Calculated properties

| formula | symmetry | system | expt. | functional | remark | result |
|---|---|---|---|---|---|---|
| PdCu2Au | I4/mmm | - | - | r²SCAN | - | unscreened free-electron (Drude) plasma energy 6.99 eV; minimum unscreened plasma energy over polarizations 6.64 eV; localised surface plasmon Q factor (−ε_1/ε_2) for 633 nm light 0.63; percentage of solar radiation absorbed by an opaque slab 32 %; visible transmittance T_vis at a film thickness of 10 nm 29 %; width of the photon-energy range with hyperbolic dispersion 0.00 eV |
| orthorhombic lithium tantalum oxide LiTaO3 | Pnma, no. 62 | - | - | r²SCAN | - | mean atoms-in-molecules (AIM) charge on Li 0.91 e; mean atoms-in-molecules (AIM) charge on Ta 3.06 e; mean atoms-in-molecules (AIM) charge on O -1.33 e |
| tetragonal B4P2AsSb | P-4m2, no. 115 | - | - | r²SCAN | - | hole eff. mass (directional harmonic avg.) 0.240 m_e; shear modulus (VRH average) 134.7 GPa; isotropic Young's modulus in the Voigt–Reuss–Hill (VRH) scheme 307.6 GPa; elastic stiffness c11 339.4 GPa; elastic stiffness c12 19.65 GPa |
| SrAgF4 | C2/m | at 300 K | - | r²SCAN | - | median group velocity of heat-carrying phonons along the direction of highest thermal conductivity 1.8 km/s; τ_median of heat carriers along the axis of largest κ 6.8 ps |
| tetragonal ordered SrMg0.5Zn0.5 | P4/mmm, no. 123 | - | - | r²SCAN | - | Sr 4d projected DOS at the Fermi level (states/eV per Sr atom) 0.91; Zn 3d projected DOS at the Fermi level (states/eV per Zn atom) 0.006 |
| rhombohedral copper nickel fluoride CuNiF6 | R-3, no. 148 | - | - | r2SCAN+U | - | elastic stiffness C11 90.8 GPa; elastic stiffness C12 -10.5 GPa; elastic stiffness C13 41.2 GPa; elastic stiffness C33 134 GPa; elastic stiffness C44 69.8 GPa; elastic stiffness C14 -30.4 GPa |
| tetragonal barium indium oxide Ba3In2O6 | I4/mmm, no. 139 | - | band gap = 2.8 eV (tetragonal, powder) | HSE | - | computed energy gap 2.10 eV |
| rhombohedral rubidium cerium palladium fluoride Rb2CePd3F12 | R-3m, no. 166 | - | - | HSE | - | computed energy gap 3.16 eV |
| tetragonal V-W-Fe compound V2WFe | P4/mmm, no. 123 | - | - | r²SCAN | - | logarithmic volume derivative of the magnetic moment 3.07; K 184 GPa |
| tetragonal bismuth chromium hafnium oxide BiCrHfO6 | P4_2nm, no. 102 | - | - | r2SCAN+U | - | ΔE_hull 115 meV per atom; ρ 8.17 g/cm3; ΔH_f (incl. SOC) -2.263 eV per atom |
| RhAsSe | P213 | - | - | DD-r2SCANH+SOC | - | computed energy gap 1.34 eV |
| Ag2SnBiTe4 | P2/m | W substituting for Bi, 1 in 4 | - | GGA-PBEsol | doubtful: a missing or small moment may come from starting with too little spin, or none | DOS within ~0.4 eV of E_F 0.372 states/eV per atom |
| tetragonal lithium indium telluride Li5InTe4 | P-42m, no. 111 | - | - | r2SCAN+rVV10 | - | modulus of elasticity in shear 15 GPa; modulus of elasticity 38 GPa |
| monoclinic Nb2Se3(10-1)/cubic Xe(110) interface | - | - | - | r2SCAN+rVV10 | - | shortest distance across the interface 3.79 Å; dipole potential step across the interface 0.192 eV |
| YScRhZn | F-43m | - | - | r²SCAN | - | elastic stiffness C11 141 GPa; elastic stiffness C12 77.4 GPa; elastic stiffness C44 24.5 GPa |
| MgV4S8 | F-43m | - | - | DFT-LDA | doubtful: it includes the strain energy of another functional's geometry | enthalpy of formation -1.19 eV per atom |
| HgZnS2 | Cm | interstitial S | - | HSE | - | (2+/0) defect level above the top of the valence band 0.72 eV; (2+/0) defect level below the bottom of the conduction band 0.80 eV |
| trigonal magnesium lutetium sulfide MgLu2S3 | P-3m1, no. 164 | - | - | TM | - | enthalpy of formation -1.80 eV per atom |
| ferroelectric orthorhombic HfO2 | - | Mo incorporated on the Hf sublattice (Mo_Hf) | - | r2SCAN with HSE06 band edges | - | (2+/+) defect level above the top of the valence band 2.31 eV; (2+/+) defect level below the bottom of the conduction band 3.78 eV; (+/0) defect level above the top of the valence band 2.60 eV; donor ionization energy (+/0) 3.48 eV; acceptor ionization energy (0/−) 3.89 eV; (0/−) defect level below the bottom of the conduction band 2.19 eV |
| tetragonal La-Zn-Ga compound La5Zn2Ga | I4/mcm, no. 140 | - | - | r²SCAN | - | mean atoms-in-molecules (AIM) charge on La 0.90 e; mean atoms-in-molecules (AIM) charge on Zn -1.31 e; mean atoms-in-molecules (AIM) charge on Ga -1.89 e |
| trigonal magnesium aluminum silicide MgAl2Si2 | P-3m1, no. 164 | - | - | r²SCAN | - | frequency-pressure slope of the highest phonon mode 5.6 cm-1/GPa; mode gamma of the highest-energy phonon 0.98; minimum mode Grüneisen parameter γ_min (ω ≥ 50 cm-1) 0.88; bulk modulus 68 GPa |
| tetragonal beryllium cobalt aluminum oxide BeCoAlO4 (100) surface | P4_122, no. 91 | spin polarization neglected | - | r²SCAN | may be polar | surface energy 2.60 J/m^2 |
| trigonal cesium palladium iridium oxide Cs2PdIrO6 | P-3m1, no. 164 | - | - | r²SCAN | - | main component V_zz of the EFG tensor at Cs 5.97 ×10²¹ V/m²; (V_xx − V_yy)/V_zz at the Cs site 0.02; absolute value of eQV_zz/h at the cesium nucleus 0.495 MHz; highest Cs NQR frequency 0.106 MHz; main component V_zz of the EFG tensor at O -9.84 ×10²¹ V/m²; (V_xx − V_yy)/V_zz at the O site 0.67 |
| triclinic bismuth mercury fluoride Bi2HgF12 | P-1, no. 2 | - | - | r²SCAN | - | r2SCAN band gap before spin-orbit correction 2.29 eV |
| tetragonal Fe-Ir compound FeIr | I4_1/amd, no. 141 | - | - | r²SCAN | - | unscreened free-electron (Drude) plasma energy 3.98 eV; localised surface plasmon Q factor (−ε_1/ε_2) for 633 nm light 0.12; percentage of solar radiation absorbed by an opaque slab 32 %; visible transmittance T_vis at a film thickness of 10 nm 9 %; mean interband ε″ (800–2500 nm) 58 |
| monoclinic strontium magnesium phosphide Sr2Mg2P3 | C2/m, no. 12 | - | - | r²SCAN | - | m*_DOS (electrons) 0.92 m_e; conduction band effective density of states N_c at 300 K 2.2e+19 cm⁻³; energy distance from the lowest conduction band to the next 0.59 eV; hole effective mass 0.70 m_e; density of states effective mass of holes 1.2 m_e; effective density of states for holes at T = 300 K 3.1e+19 cm⁻³ |
| monoclinic scandium indium telluride ScInTe3 | Cc, no. 9 | Lu incorporated on the Sc sublattice (Lu_Sc), 1/6 substitution | - | r2SCAN+rVV10 | - | energy of substitution -0.24 eV |
| cubic Ti-Fe-In compound TiFe4In | F-43m, no. 216 | - | - | PBEsol+DMFT | - | largest persistent d-electron local moment in the paramagnet 1.042 μ_B; max. d-shell μ_inst 2.025 μ_B; quasiparticle mass renormalization 2.529 |
| orthorhombic strontium copper scandium sulfide SrCuScS3 | Cmcm, no. 63 | Zr incorporated on the Sc sublattice (Zr_Sc), in the growth environment that most promotes this defect | - | r2SCAN with HSE06 band edges | further charges may be stable | E_form at the VBM (q = +1) -1.09 eV; E_form at the VBM (q = 0) 0.47 eV; E_form at the VBM (q = -1) 2.88 eV |
| triclinic strontium zirconium nitride Sr4ZrN4 | P-1, no. 2 | - | - | r²SCAN | - | ω_LO,max 666 cm⁻¹ |
| monoclinic HgCu2GeTe2Se2 | C2, no. 5 | - | - | r2SCAN+SOC | The undoped crystal's own electrons and holes change the coefficient by 10 μV/K or more up to 10¹⁹ per cm³ at 300 K, up to 10²⁰ at 600 K and up to 10²⁰ at 900 K, and the second set's often at heavier doping and lower temperature too. Those values, of which some even have their sign reversed, hang on the overlap, and on giving electrons and holes the same relaxation time. r2SCAN can close a real gap. HSE06 gives these bands a gap of 0.34 eV | intrinsic Seebeck coefficient at 300 K -59 μV/K; intrinsic Seebeck coefficient at 600 K -67 μV/K; intrinsic Seebeck coefficient at 900 K -62 μV/K |
| orthorhombic scandium titanium boride ScTiB3 | Cmcm, no. 63 | - | - | r²SCAN | - | enthalpy of formation -0.87 eV per atom |